DFT results

Q: What does r2SCAN+rVV10 with HSE06 band edges give for the MoS₂(0001) (R3m)/AlAs(110) (F4̄3m) interface?
A: The valence offset (film less substrate) is 0.05 eV and the conduction offset (film less substrate) is -0.52 eV.

Q: What does DFT (LDA) give for BeAl2O4 in Pnma?
A: The static dielectric constant is 8.8.
Measurements on it find a static permittivity of 8.93 (chrysoberyl).

Q: What does OFR2 give for TiAu5 in P-62m (on the lattice of ScAu5) (remark: doubtful: the average over energy may be far from the value at the Fermi level itself, and can even change the other way)?
A: The density of states within about 0.2 eV of the Fermi level is 0.694 states/eV per atom.

Q: What does r2SCAN with HSE06 band edges give for a silicon self-interstitial (Siᵢ) in kyanite (Al₂SiO₅) (in the growth environment that most promotes this defect)?
A: The formation energy with Fermi level at valence band top (charge -2) is 21.26 eV.

Q: What does non-SCC DFTB (tight binding) give for moganite (silicon(IV) oxide)?
A: The volume is 12.5 Å³/atom.
Experimentally, SiO2 (C2/c) has a volume of 12.67 Å³/atom (298 K, diffraction).

Q: What does DFT-r2SCAN give for Ca₅In₂ in R3̄m?
A: The shear modulus is 19.7 GPa, the Young's modulus is 48.1 GPa, the Poisson ratio is 0.22, the density is 3.05 g/cm³, the hydrostatic bulk modulus is 28.9 GPa and the universal anisotropy index is 0.26.

Task: estimate the r2SCAN+rVV10 result for Ti₉Se₂(010) (Pbam)/Ta₅Si₃(110) (I4/mcm).
Answer: work of separation 3.24 J/m², shortest distance across 2.55 Å and contact potential -0.22 eV

Q: What does DFT-HSE06 give for carbon in an interstitial position (Cᵢ) in non-crystalline LaO (atomic ratio La:O = 40:60) (mean across sites) (remark: this method failed its lab check; a learned potential made the glass)?
A: The transition level above valence band (+4/+3) is 3.66 eV, the transition level below conduction band (+4/+3) is 1.13 eV, the transition level above valence band (+3/+2) is 2.30 eV, the transition level below conduction band (+3/+2) is 2.49 eV, the transition level above valence band (+2/+1) is 3.75 eV and the transition level below conduction band (+2/+1) is 1.04 eV.